GaBP2 (P3m1) was studied in DFT-PBEsol (remark: doubtful: the gap is so narrow that the bands may be inverted), where its me* equals 0.31 m_0. Rh3Sb (Pm-3m) was studied in DFT-PBEsol, where its ratio of the resistivity along the least conductive direction to that along the most conductive equals 1.00, its electron-phonon resistivity at 300 K along the direction of highest conductivity equals 19.18 micro-ohm cm, its ρ(300 K) for 8 nm × 8 nm wire equals 40.0 micro-ohm cm, its Drude relaxation time at 300 K equals 20.0 fs, its plasma frequency (PBEsol) equals 3.57 eV and its resistivity due to phonon scattering at 77 K, calculated with Ziman's formula equals 2.72 micro-ohm cm. Li2IrPb (F-43m) was studied in DFT (r2SCAN), where its formation energy equals -0.22 eV/atom. NaNiF3 (Cmcm) was studied in r²SCAN+U, where its density equals 4.18 g cm⁻³. NbIBrCl3 (P21) was studied in r²SCAN+rVV10, where its density equals 3.49 g cm⁻³, its formation energy ΔEcp relative to the most competing phases equals 57 meV/atom and its cohesive energy per atom equals 3.47 eV/atom. Ti2InC MAX phase was studied in anisotropic Eliashberg theory in PBEsol, where its superconducting transition temperature from anisotropic Eliashberg theory equals 0.0 K. Experiment gives it a superconducting temperature of 3.1 K. Within DFT-PBEsol, rock-salt RbBr (Fm-3m) is found to have a G_Hill of 6.94 GPa, an E_Hill of 17.87 GPa, an elastic stiffness constant C11 of 33.66 GPa, an elastic stiffness constant C12 of 4.12 GPa, an elastic stiffness constant C44 of 3.96 GPa and a maximum zone-centre phonon frequency ω_max of the modelled cell of 90.17 cm⁻¹. As measured, it has a shear modulus of 6.46 GPa (rock salt, single crystal, 295 K, Hill average of single-crystal constants, ultrasonic pulse), a Young's modulus of 17 GPa (polycrystal, 298 K), a C11 of 31.7 GPa (rock-salt, single crystal, 300 K), a C12 of 5 GPa (cubic, single crystal, 300 K) and a C44 of 3.8 GPa (NaCl type, single crystal, 298 K). Within hybrid DFT (HSE06), LuTiNbO6 (Imm2) (remark: without LO-TO splitting) is found to have a highest phonon wavenumber at q = 0 (without LO–TO splitting) of 708 cm⁻¹. clinohedrite (CaZnSiO4·H2O) was studied in DFT (r2SCAN), where its density equals 3.35 g cm⁻³, its formation energy ΔEcp relative to the most competing phases equals -11 meV/atom and its cohesive energy per atom equals 5.00 eV/atom. In the lab, it shows a density of 3.33 g/cm³ (clinohedrite, specific gravity of mineral). α-PbO2-type CaCl2 was studied in hybrid DFT (HSE06), where its mean atomic volume equals 28.3 A^3/atom. In experiments on CaCl2 (Pnnm), the volume is 28.09 Å³/atom (diffraction). α-ThC2 (C2/c) was studied in DFT (r2SCAN), where its density equals 9.05 g cm⁻³, its formation energy ΔEcp relative to the most competing phases equals -77 meV/atom, its cohesive energy per atom equals 7.45 eV/atom and its total DOS at the Fermi energy equals 0.34 per eV per atom. When ThC2 (C2/c) is measured, the density is 8.96 g/cm³ (monoclinic) and the cohesive energy is 7.35 eV per atom (monoclinic, atomization energy from thermochemical data at 298 K). GdNiPtZn3 (R3m) was studied in r²SCAN+rVV10, where its magnetization M equals 0.00 μ_B/atom.